Calculated properties

Mn4 Ru1 Ti5 [P4/mmm, no. 123], 99Ru Mössbauer effect | r²SCAN | chemical isomer shift of Ru relative to ruthenium metal: 0.07 mm/s | Ru quadrupole coupling constant: 0.05 mm/s | principal EFG component Vzz at the Ru site: 0.59 ×10²¹ V/m² | Ru-site field-gradient asymmetry parameter: 0.00
Ag10 Al2 La1 [Fmmm, no. 69] | r²SCAN | CIE L*: 87 | CIELAB a*: 1 | CIELAB b* (+ yellow, − blue): 5 | metric chroma C*ab: 5
Ba2 Nb3 O12 W1 [R-3m, no. 166] | r²SCAN+U | largest sphere-integrated spin magnetisation: 0.45 μB
double perovskite lanthanum magnesium titanate | LDA | mean atomic volume: 11.7 Å³ per atom; vs measured: volume 12.10 Å³/atom (diffraction)
Ba1 F8 Pm2 [C2/m, no. 12] | r²SCAN | nearest-neighbour Pm–F distance: 2.31 Å | nearest-neighbour Ba–F distance: 2.70 Å
Fe1 O12 V5 [P1, no. 1] | r²SCAN+U | Bader volume averaged over Fe sites: 9.6 Å^3 | Bader volume averaged over V sites: 7.8 Å^3 | Bader volume averaged over O sites: 15.9 Å^3
Al5 As3 Ga2 P4 [R3m, no. 160] | r²SCAN | crystal density: 3.449 g cm⁻³ | mean NN distance: 2.389 Å | lattice parameter along the a axis: 3.928 Å | unit cell dimension c: 67.36 Å | average Ga-site bond length (4 nearest neighbors): 2.411 Å
Pd3 Pt1 V1 [Cmcm, no. 63] | r²SCAN | principal EFG component Vzz at the V site: 0.82 ×10²¹ V/m² | V-site field-gradient asymmetry parameter: 0.70 | V quadrupolar coupling constant CQ (absolute value): 1.03 MHz | highest V NQR frequency: 0.210 MHz
BaCa(CO3)2 [P21/m], Cl on O's site, site 2e at 0.64 0.25 0.51 | r²SCAN with HSE06 band edges (remark: further charges may be stable) | zero-phonon line for electron capture in charge state +1: 3.39 eV | classical electron capture barrier for charge state +1: 0.07 eV
HoRhGe2 [Immm] | r²SCAN | Bader volume averaged over Ho sites: 16.2 Å^3 | Bader volume averaged over Rh sites: 19.9 Å^3 | Bader volume averaged over Ge sites: 19.1 Å^3
FeNbVO6 [P1] | GGA-PBEsol | lowest optical phonon frequency at Γ (imaginary shown as negative): 101.2 cm-1
Fm-3m BaS(100) on P4mm BaTiO3(100) | r²SCAN+rVV10 | work per unit area to separate the interface into two free surfaces: 0.74 J/m2 | shortest film–substrate distance: 2.37 Å | interfacial dipole energy: -1.08 eV